Calculations on Mg2InCr3S8 [R-3m] (at 600 K) with r2SCAN yield a lattice thermal conductivity (a) of 5.5 W/(m K), a lattice thermal conductivity (b) of 5.5 W/(m K) and a lattice thermal conductivity (c) of 5.7 W/(m K). With r2SCAN + spin-orbit coupling, we obtain for hole-type charge carriers in Ag₃SbS₄ [Pmn2₁] (remark: The undoped crystal's own electrons and holes change the coefficient by 10 μV/K or more up to 10¹⁸ per cm³ at 600 K and up to 10¹⁹ at 900 K, and the second set's often at heavier doping and lower temperature too. Those values, of which some even have their sign reversed, hang on the gap, and on giving electrons and holes the same relaxation time. r2SCAN usually makes a gap too narrow. HSE06 gives these bands a gap of 1.20 eV) a highest power factor over relaxation time (300 K) of 9.6 ×10¹⁰ W/(m K² s), a highest power factor over relaxation time (600 K) of 27 ×10¹⁰ W/(m K² s) and a highest power factor over relaxation time (900 K) of 38 ×10¹⁰ W/(m K² s). Calculations on β-BaZrF₆ (110) (12.6 Å film) with MACE-MPA-0+D3(BJ) (machine-learned potential) yield a surface energy of 0.51 J/m2. Calculations on Sr₃LaAl₃TaO₁₂ [Amm2] with HSE06 yield a computed gap of one spin of 4.62 eV. Calculations on LiAmW₂O₈ [P2/c] with HSE06 yield a computed band gap of 2.92 eV. Calculations on Cr4GeSe8 [F-43m] with r2SCAN yield a magnetic moment of 0.00 μB/atom. Calculations on the (001) surface of UPtGa5 [P4/mmm] (ending in half a plane of Pt over 2 Ga) with r2SCAN yield a tensile surface stress averaged over directions of 0.4 N/m. Calculations on Na₂P₂S₆ [P2₁/m] with r2SCAN yield a nearest neighbours (P–S) of 1.96 Å and a nearest neighbours (Na–S) of 2.87 Å. With HSE06, we obtain for IrIn₄ [Im-3m] a lowest optical phonon at the zone centre (negative if imaginary) of -28.62 cm⁻¹. With HSE06, we obtain for B₄PAs₂Sb [Cm] a computed smallest direct gap of 1.768 eV. Calculations on TaNi₂Ir [Cmcm] with r2SCAN yield a shear modulus of 111 GPa, a Young's modulus of 294 GPa, a Poisson ratio of 0.32, a density of 15.7 g/cm³, a hydrostatic bulk modulus of 273 GPa and a universal anisotropy index of 0.30. With r2SCAN, we obtain for ordered Sc₀.₆In₀.₄N [Immm] (+1.5% biaxial strain in the (100) plane) a longest distance from Sc to its first shell of neighbours of 2.327 Å and a strain normal to the (100) plane of -0.714 %. With r2SCAN, we obtain for Zr₂Pd₂Sn [P4/mbm] a resistivity times mean free path along worst axis of 25.5 ×10⁻¹⁶ Ω m². With r2SCAN, we obtain for YNiSb [P6₃mc] a formation energy of -0.92 eV/atom. With r2SCAN+rVV10 shifted to the HSE06 gap, we obtain for C₁₄H₁₃NO₄ [Pc] a refractive index at 589 nm (at 8° from c) of 1.56, a refractive index at 589 nm (nearly perpendicular to the bc plane) of 1.91 and a refractive index at 589 nm (along b) of 1.98. Calculations on Li₈ScO₆ [R-3] with r2SCAN yield a site moments (O) of 0.15 μB. Calculations on paired Be-on-Ge and Ge-on-Be antisites in chalcopyrite BeGeP₂ (charge: 0) with r2SCAN yield an energy to exchange two nearby atoms of 1.00 eV. With r2SCAN+rVV10, we obtain for SrH₂Br₄ [I-42d] a hole mass (in the ab plane) of 7.5 m_e and a hole mass (along c) of 1.0 m_e. Calculations on TiCuAl [P-62m] with r2SCAN yield a permittivity at 633 nm (ε1) of -0.06 and a permittivity at 633 nm (ε2) of 23. Calculations on Ta₃GeSi₅ (001) [C2] (19.8 Å film) with r2SCAN (remark: doubtful: the cell may not be fully relaxed) yield a work function of 4.29 eV. Calculations on hole-type charge carriers in Ba₃Sc₂TeO₉ [P6₃mc] with HSE06 + spin-orbit coupling yield a Seebeck coefficient at 600 K (doping 1e+18 per cm³) of 761 μV/K, a Seebeck coefficient at 600 K (doping 1e+19 per cm³) of 563 μV/K, a Seebeck coefficient at 600 K (doping 1e+20 per cm³) of 369 μV/K and a Seebeck coefficient at 600 K (doping 1e+21 per cm³) of 198 μV/K. Calculations on BaSnTeO6 [P312] with r2SCAN (remark: without LO-TO splitting) yield a highest zone-center phonon of 682 cm-1. With LDA, we obtain for Si substituting for S in Cu3AsS4 [P-43m] (1 in 16) (remark: doubtful: the average over energy may be far from the value at the Fermi level itself, and can even change the other way) a density of states within about 0.4 eV of the Fermi level of 0.379 states/eV per atom. Calculations on B-Nb2O5 [C2/c] with r2SCAN yield a shear modulus of 64 GPa and a Young's modulus of 162 GPa. Measurements on Nb2O5 (P2/m) find a shear modulus of 58.5 GPa (polycrystal, 295 K, sonic resonance). Measurements on Nb2O5 (phase not stated) find a Young's modulus of 150 GPa (ceramic, 293 K, hot pressed, approximate value).